Experiment gives ErNiSn (Pnma, 12 atoms per cell, X-ray powder diffraction) a unit cell volume of 236.8 Å³.